Calculated properties

formula  symmetry  case  observed  method  remark  result
Sr2ZnO2I2  P-3m1  -  -  HSE  -  calculated minimum direct band gap 1.58 eV
Ag3Au  Pm-3m  on the lattice of Ag3In  -  PET-OMAD-S (machine-learned potential)  -  lowest Γ-point phonon frequency excluding acoustic modes (imaginary reported as negative) 90.39 1/cm
L21 ScPd2Al  -  -  -  PBEsol, quasi-harmonic to first order  -  average αL (PBEsol, 300–1000 K) 14.3 ppm/°C; αL (directional mean, 300 K, PBEsol) 13.6 ppm/°C; average Grüneisen parameter at room temperature (PBEsol) 2.32
CaRh2  Fd-3m  -  -  PBEsol with the coupling to phonons  -  electronic specific heat coefficient γ 25.05 mJ/(mol K²)
LiAlS2 (lithium aluminum disulfide)  R3m  -  -  PBE+D3(BJ)  -  calculated Eg^dir 1.405 eV
Na3AlF6 (sodium hexafluoroaluminate)  C2/m  -  Na3AlF6 (P21/c): volume 11.75 Å³/atom (diffraction)  r2SCAN+rVV10  -  cell volume per atom 13.9 Å³/atom
kotulskite (PdTe)  P63/mmc  -  -  GGA-PBE  without LO-TO splitting  highest phonon wavenumber at q = 0 (without LO–TO splitting) 168 1/cm
GdVWO6  P312  -  -  r²SCAN  -  E_f -2.86 eV/atom
Na2Li2Cu4S5  I-4m2  -  -  r2SCAN+rVV10  -  magnetization M 0.00 μB/atom
AlSbBr5  P-1  -  -  r2SCAN+D4  -  magnetization M 0.00 μB/atom
RaB2S4  I422  -  -  HSE  -  calculated minimum direct band gap 3.80 eV
rhombohedral bismuth triiodide  R-3  ultrathin sheet, 2 layers  -  MACE-MPA-0+D3(BJ) (machine-learned potential)  -  energy of cleavage 0.21 J/m2
MoSeS (molybdenum sulfide selenide)  Pm  -  -  r²SCAN  -  magnetization M 0.00 μB/atom
Fe4ZnB4  Immm  -  -  PBEsol, at 300 K with vibrations  -  mean atomic volume at room temperature from the PBEsol functional with lattice vibrations 8.50 Å³/atom
C5H10N2Cl2  Pbcn  -  -  r2SCAN+D4  -  magnetization M 0.00 μB/atom
GaAlSb2  R3m  -  -  r²SCAN  -  E_f -0.25 eV/atom
W3Ag  Pm-3m  -  -  r²SCAN  without LO-TO splitting  highest phonon wavenumber at q = 0 (without LO–TO splitting) 214 1/cm
Li2BeZnSb2  P-4m2  -  -  r2SCAN+rVV10  -  density ρ 4.98 g/cc; energy relative to competing phases 9 meV atom⁻¹; cohesive energy (E_coh) 2.78 eV/atom
BiSbS3  R3m  ultrathin sheet, 1 layer  -  PBE+D3(BJ)  -  energy of cleavage 0.35 J/m2
Ca2Be3O5  P-42_1m  -  Ca2Be3O5 (Fm-3m): density 2.71 g/cm³ (single crystal, X-ray diffraction)  r²SCAN  -  density ρ 2.79 g/cc; cohesive energy (E_coh) 5.87 eV/atom
BiSbSe2Te  R3m  ultrathin sheet, 1 layer  -  PBE+D3(BJ)  -  energy of cleavage 0.43 J/m2
HgGaBSe4  Pc  -  -  r2SCAN+rVV10  -  density ρ 6.14 g/cc; energy relative to competing phases 36 meV atom⁻¹; cohesive energy (E_coh) 3.35 eV/atom
hexagonal rhenium diboride  P6_3/mmc  at 12 GPa  -  GGA-PBEsol  -  ρλ along the c-axis 5.969 10⁻¹⁶ Ω m²
In3P2As  I-4m2  -  -  DFT-LDA  -  cell volume per atom 25.5 Å³/atom